{"compound": "tetragonal La1 Sc1 Se2", "space_group": "#123", "method": "r2SCAN+rVV10", "volume per atom [Å^3/atom]": 24.8}
{"compound": "Ba2PtAs3", "space_group": "Fmmm", "method": "r2SCAN+rVV10", "average Bader volume of Ba [Å^3]": 26.7, "average Bader volume of Pt [Å^3]": 27.9, "average Bader volume of As [Å^3]": 27.1}
{"compound": "rhombohedral Al3 Rh1 S6", "space_group": "#148", "method": "PET-OMat-S (machine-learned potential)", "lowest zone-centre optic mode frequency (negative when imaginary) [cm^-1]": 142.1}
{"compound": "K6Tl2Sb3", "space_group": "C2/c", "method": "HSE", "calculated smallest direct band-gap energy E_g,dir [eV]": 0.59, "calculated band gap with SOC [eV]": 0.47, "calculated spin-orbit-corrected direct band-gap energy [eV]": 0.55}
{"compound": "orthorhombic As1 Pd6 Sr2 Te1", "space_group": "#59", "method": "r²SCAN", "formation energy from the elements [eV per atom]": -0.71}
{"compound": "melt-quenched amorphous Si0.93Sr0.07O0.133N1.198", "method": "r²SCAN", "remark": "a learned potential made the glass", "ε_s": 8.873}
{"compound": "Sc2S3", "space_group": "P-1", "system": "Zr on Sc's site, site 2i at 0.33 0.84 0.48, in the growth that favours it most", "method": "r2SCAN with HSE06 band edges", "remark": "further charges may be stable", "energy of formation for net charge +1 with the electron chemical potential at the VBM [eV]": -1.64}
{"compound": "melt-quenched amorphous Si9Se91 (at.%)", "method": "r2SCAN+rVV10", "remark": "a learned potential made the glass; this method failed its lab check; its conductivities tend to be low", "thermal conductivity (Allen-Feldman, 300 K) [W/(m·K)]": 0.133, "thermal diffusivity (300 K) [mm²/s]": 0.106}
{"compound": "orthorhombic Al1 Hg1 Sr1", "space_group": "#44", "method": "r²SCAN", "volume-normalised absorption cross-section of a small spherical particle in water over 400–700 nm [μm²/μm³]": 18, "volume-normalised absorption cross-section of a small spherical particle in water over 700–1350 nm [μm²/μm³]": 5.6}
{"compound": "Zr0.619W0.381S2", "space_group": "P-3m1", "system": "random alloy", "method": "HSE", "calculated band-gap energy [eV]": 0.56}
{"compound": "δ-AlO(OH)", "space_group": "#31", "method": "HSE", "calculated band-gap energy [eV]": 7.86}
{"compound": "orthorhombic Bi2 Co2 Hf7", "space_group": "#44", "method": "r²SCAN", "Hf 5d PDOS at E_F (states/eV/Hf atom)": 0.82, "Co 3d PDOS at E_F (states/eV/Co atom)": 0.58, "Bi 6s PDOS at E_F (states/eV/Bi atom)": 0.015, "Bi 6p PDOS at E_F (states/eV/Bi atom)": 0.29}
{"compound": "orthorhombic Ca3 In1 N3", "space_group": "#63", "method": "r²SCAN", "ε_∞": 7.35, "lattice contribution to the static dielectric constant": 10.1, "refractive index": 2.71, "birefringence δ": 0.610, "below-gap reflectance": 0.213, "electronic part of the polarisability (α_el) [Å³ per formula unit]": 19.4}
{"compound": "trigonal Mo1 W2", "space_group": "#164", "method": "r²SCAN", "interband imaginary permittivity ε″ at 0.5 eV": 16, "interband imaginary permittivity ε″ at 0.75 eV": 26, "interband imaginary permittivity ε″ at 1 eV": 21, "interband imaginary permittivity ε″ at 1.25 eV": 18, "interband imaginary permittivity ε″ at 1.5 eV": 20, "interband imaginary permittivity ε″ at 2 eV": 28}
{"compound": "monoclinic Cr2 O9 Sr3 Ti1", "space_group": "#5", "method": "r2SCAN+U", "m*_h,b [m₀]": 1.8, "hole effective mass m_h* at 11° to the [10−1] axis [m₀]": 8.0, "hole effective mass m_h* at 8° to the [101] axis [m₀]": 41}
{"compound": "orthorhombic Al1 N1 O2 Zn2", "space_group": "#36", "system": "(100) facet, 4.7 Å thick film", "method": "r²SCAN", "conduction band minimum below the vacuum level [eV]": 3.06}
{"compound": "HfTi3N4", "space_group": "Cmmm", "method": "r²SCAN", "one-dimensional rms displacement of Hf atoms at 0 K [angstrom]": 0.026, "one-dimensional rms displacement of Ti atoms at 0 K [angstrom]": 0.040, "one-dimensional rms displacement of N atoms at 0 K [angstrom]": 0.049}
{"compound": "tetragonal Cu1 Hf2 Pt3", "space_group": "#99", "method": "r²SCAN", "formation energy from the elements [eV per atom]": -1.00}
{"compound": "monoclinic I2 P1 Ra3", "space_group": "#12", "method": "r2SCAN+rVV10", "DOS(E_F) (with SOC) [per eV per atom]": 0.46}
{"compound": "tetragonal As2 Co1 Zr1", "space_group": "#129", "method": "r²SCAN", "Zr 4d PDOS at E_F (states/eV/Zr atom)": 0.34, "Co 3d PDOS at E_F (states/eV/Co atom)": 0.38, "As 4s PDOS at E_F (states/eV/As atom)": 0.025, "As 4p PDOS at E_F (states/eV/As atom)": 0.17}
{"compound": "tetragonal Cu1 Ga1 Ni2", "space_group": "#123", "method": "HSEsol", "lowest zone-centre optic mode frequency (negative when imaginary) [cm^-1]": 154.4}
{"compound": "NaH3N3C3O3Cl", "space_group": "R3m", "system": "-1.5% biaxial strain in the (0001) plane", "method": "GGA-PBEsol", "E_strain [meV atom⁻¹]": 1.179, "average of the two in-plane principal stresses (tension taken as positive) [GPa]": -0.924}
{"compound": "PbH2S2", "space_group": "P-3m1", "method": "HSE", "calculated band-gap energy [eV]": 1.93}
{"compound": "orthorhombic GeS(100) covered by ε-GaSe(0001)", "method": "r2SCAN+rVV10", "W_sep [J/m^2]": 0.286, "shortest interatomic distance across the interface [angstrom]": 3.43, "interfacial dipole [eV]": -0.102}
{"compound": "triclinic At1 Br1 Ga1", "space_group": "#1", "method": "r2SCAN+rVV10", "electron effective mass along a direction 3° from [011] [m₀]": 0.25, "electron effective mass at 3° from the normal to the bc plane [m₀]": 0.38, "electron effective mass along a direction 2° from [01−1] [m₀]": 0.53}
{"compound": "MnFe6Al5", "space_group": "Cmmm", "method": "r²SCAN", "bulk modulus B_0 [GPa]": 99}
{"compound": "orthorhombic P1 Sb1 Sn1 Zn1", "space_group": "#24", "method": "r2SCAN+rVV10", "root-mean-square displacement of zinc atoms along a at 298 K [angstrom]": 0.116, "b-axis RMS displacement of Zn at 298 K [angstrom]": 0.115, "r.m.s. amplitude of thermal vibration of Zn along the c-axis at T = 298 K [angstrom]": 0.113, "root-mean-square displacement of tin atoms along a at 298 K [angstrom]": 0.102, "b-axis RMS displacement of Sn at 298 K [angstrom]": 0.101, "r.m.s. amplitude of thermal vibration of Sn along the c-axis at T = 298 K [angstrom]": 0.099}
{"compound": "monazite CePO4", "method": "revPBE", "magnetic moment per atom [μB/atom]": 0.17}
{"compound": "CeCu2Si2", "space_group": "I4/mmm", "experimental value": "volume = 16.59 Å³/atom (198 K, diffraction)", "method": "BEEF-vdW", "volume per atom [Å^3/atom]": 16.7}
{"compound": "Sc3PSe2", "space_group": "Immm", "method": "r²SCAN", "C11 [GPa]": 159, "C12 [GPa]": 33.3, "C13 [GPa]": 67.6, "C22 [GPa]": 223, "C23 [GPa]": 38.5, "C33 [GPa]": 147}
{"compound": "Zr2AgAuZn2", "space_group": "P-6m2", "method": "PET-MAD-S 1.6 (machine-learned potential)", "remark": "without LO-TO splitting", "maximum zone-center phonon frequency (no LO-TO splitting) [cm^-1]": 214}
{"compound": "tetragonal Ba1 In1 N1 Sr2", "space_group": "#123", "method": "r2SCAN+rVV10", "Ba 5d PDOS at E_F (states/eV/Ba atom)": 0.32, "Sr 4d PDOS at E_F (states/eV/Sr atom)": 0.26, "In 5s PDOS at E_F (states/eV/In atom)": 0.015, "In 5p PDOS at E_F (states/eV/In atom)": 0.92, "N 2p PDOS at E_F (states/eV/N atom)": 0.35}